Calculated properties

Formula	Space group	System	Method	Remark	Result	expt.
Ba2GeO4	P21/c, no. 14	Ba-site vacancy, Wyck. 4e, frac. coords 0.32 0.66 0.58, defect's lowest-energy growth limit	r2SCAN with HSE06 band edges	-	formation energy with the Fermi level at midgap 0.01 eV	-
ordered BaAl2Si1.5Ge0.5	P-4m2, no. 115	-	DFT (PBEsol)	-	volume 22 Å³/atom	-
CuNaSTe2Zr	C2/m, no. 12	-	r2SCAN meta-GGA	-	reflectivity at 450 nm 33 %; reflectivity at 550 nm 41 %; reflectivity at 633 nm 37 %; reflectivity at 650 nm 37 %	-
Al2Rh3Sc	P-3m1, no. 164	-	r2SCAN meta-GGA	-	E_form -1.2 eV/atom	-
Bi2CuCoO6	Cm	-	r2SCAN+U+rVV10	-	E_form -1.1 eV/atom	-
Mo(111) grown on Sb2Se3(100)	-	-	r2SCAN+rVV10	this method failed a lab check: work of separation	work of separation per unit area 2.72 J/m²	-
Ag4Ba2BiSn3	P-4m2, no. 115	-	r2SCAN meta-GGA	-	NN Ag–Sn separation 2.76 Å; NN Ag–Bi separation 2.93 Å; NN Ba–Ag separation 3.70 Å	-
β-F3Y	-	Hf at the Y position	r2SCAN with HSE06 band edges	-	FWHM at 300 K of the luminescence from hole capture by a centre of charge 0 0.80 eV	-
Cl4O2Rb2U	C2/m, no. 12	-	HSE06 hybrid DFT	-	calculated E_g 4.0 eV	-
Li3BS3	Pnma	at 300 K	r2SCAN meta-GGA	-	lattice thermal conductivity 3.0 W m⁻¹ K⁻¹; isotopically pure κ_ph 3.0 W m⁻¹ K⁻¹; lattice thermal conductivity κ_L for 100 nm grains 2.2 W m⁻¹ K⁻¹; thermal diffusivity α (lattice only) 1.6 mm²/s; constant-volume heat capacity 1.85 MJ/(m³ K); specific-heat-weighted anharmonic phonon linewidth in percent of frequency 3.0	-
C14H24N2NiO15P4	C2/c, no. 15	(001)-plane biaxial strain: +2%	rVV10	-	volume 10 Å³/atom	unstrained C14H24N2NiO15P4 (C2/c): volume = 9.56 Å³/atom (293 K, diffraction)
Cd4F6Se	R-3m, no. 166	-	HSE06 hybrid DFT	-	calculated E_g 1.3 eV	-
CaK2Se4Ti	P1, no. 1	-	r2SCAN meta-GGA	-	volume 27 Å³/atom	-
ScGe2BiSe5	P3m1	Ag substituting for Ge (site 2 of 2), 1 in 8	PET-OMAD-S (machine-learned potential)	doubtful: it includes the strain energy of another functional's geometry	ΔE_sub 0.4 eV	-
Pd5Ga6	Immm	-	r2SCAN meta-GGA	-	imaginary part of the dielectric constant due to interband transitions at 0.5 eV 94; imaginary part of the dielectric constant due to interband transitions at 0.75 eV 72; imaginary part of the dielectric constant due to interband transitions at 1 eV 43; imaginary part of the dielectric constant due to interband transitions at 1.25 eV 29; imaginary part of the dielectric constant due to interband transitions at 1.5 eV 22; imaginary part of the dielectric constant due to interband transitions at 2 eV 15	-
La2MgPt4Si3	P-4m2, no. 115	(100) face, terminated by LaMgPt2Si over LaPt2Si2 and, on the other side, terminated by LaPt2Si2 over LaMgPt2Si	r2SCAN meta-GGA	-	γ_avg 1.24 J/m²; directionally averaged mean tensile surface stress f 1.8 N/m	-
H4NaO8PS	P21, no. 4	electrons in the conduction band	r2SCAN+SOC	-	Seebeck coefficient α for a doping density of 1e+18/cm³ at 900 K -555 μV K⁻¹; Seebeck coefficient α for a doping density of 1e+19/cm³ at 900 K -358 μV K⁻¹; Seebeck coefficient α for a doping density of 1e+20/cm³ at 900 K -172 μV K⁻¹	-
CsMgS3Tm	Cmcm, no. 63	-	r2SCAN+rVV10	-	magnitude of e²qQ/h at the Mg site 7.40 MHz; frequency of the uppermost Mg NQR line 2.16 MHz	-
Au8Cu2Zn3	Cmmm, no. 65	-	r2SCAN meta-GGA	-	reflectivity at 450 nm 68 %; reflectivity at 550 nm 75 %; reflectivity at 633 nm 82 %; reflectivity at 650 nm 82 %	-
Ga4Mg	I4/m, no. 87	-	MACE-MPA-0 (machine-learned potential)	-	lowest zone-centre optic mode frequency (negative when imaginary) 77.09 cm^-1	-
FeKNaO3	C2/c, no. 15	-	HSE06 hybrid DFT	-	largest unsigned sphere-projected magnetic moment among iron sites 3.09 μB; largest unsigned sphere-projected magnetic moment among oxygen sites 0.20 μB	-
BSe	R-3m, no. 166	under 0.5 GPa pressure	rev-vdW-DF2	without LO-TO splitting	highest phonon wavenumber at q = 0 (without LO–TO splitting) 1030 cm^-1	-
Mn3Te4	C2/m, no. 12	-	r2SCAN meta-GGA	-	volume 26 Å³/atom	-
AsF6Tl	R-3m, no. 166	-	GW (G₀W₀@PBEsol)	-	calculated direct band gap 8.818 eV	-